Simulation summary

GGA-PBE predicts that SmBi3 (Pm-3m) (compare: mixture) (remark: 4f levels left out) has a volume in PBE of 30.91 Å³ per atom and a formation energy in PBE of -0.411 eV per atom.
When NiAs (P63/mmc) is measured, the volume is 14.07 Å³/atom (diffraction). GGA-PBEsol predicts that nickeline (NiAs) (P63/mmc) has a volume of 14 Å³ per atom.
VASP (PBEsol with hybrid band edges) predicts that GaSb, doped with 10^18.3 cm⁻³ Be, grown at 400 °C with anion share 0.6 and 10^−1 bar of hydrogen, annealed at 400 °C has a log10 of the holes per cm³ of 18.30, an acceptor level of 0.0101 eV, a log10 of the compensating charge per cm³ of 12.65 and a supersaturation of -0.297 eV.
r2SCAN meta-GGA predicts that NaAgI<sub>2</sub>O<sub>6</sub> (P2<sub>1</sub>/c) has a volume of 15 Å³ per atom.
r2SCAN+rVV10 predicts that In<sub>4</sub>Sb<sub>3</sub>Te (P-43m) has an energy of formation of -0.2 eV per atom.
PET-OMat-S (machine-learned potential) predicts that Al<sub>5</sub>RhMo<sub>2</sub> (P4/mmm) has a bulk modulus of 154 GPa.
HSE06 hybrid DFT gives MgNa<sub>2</sub>Cl<sub>4</sub> (Pbam) a computed least direct gap of 6.41 eV.
G0W0@HSE06 gives CrSbO<sub>4</sub> (I4<sub>1</sub>md) (start: HSE06) a band gap by G0W0 from HSE06 of 3.33 eV, a least direct gap within one spin by G0W0 from HSE06 of 3.95 eV, a splitting of the conduction edge between the spins by G0W0 from HSE06 of 0.00 eV and a splitting of the valence edge between the spins by G0W0 from HSE06 of 0.00 eV.
r2SCAN meta-GGA gives Ce2MgFe2 (P4/mbm) a density of 6.24 g/cm³, an energy above competing phases of 187 meV/atom, a cohesive energy of 3.63 eV/atom and a states at Fermi level of 1.12 per eV per atom.
PET-OMAD-S+D3(BJ) (machine-learned potential) predicts that SrGaGeH (P3m1) has a volume of 18 Å³ per atom.
PBE+D3(BJ) gives GaInO<sub>3</sub> (R-3) (+2% biaxial strain in the (0001) plane) (remark: without LO-TO splitting) a top optical phonon of 602 cm⁻¹.
r2SCAN meta-GGA predicts that Cu<sub>2</sub>Mg<sub>4</sub>GdLi (Immm) (remark: the magnetic order is undecided) has a largest atomic moment of 7.18 μB, a magnetisation of 0.00 T, a size of the spin polarisation at Fermi level of 0.0 % and a lead of parallel spins over the best other order of -4 meV per magnetic atom.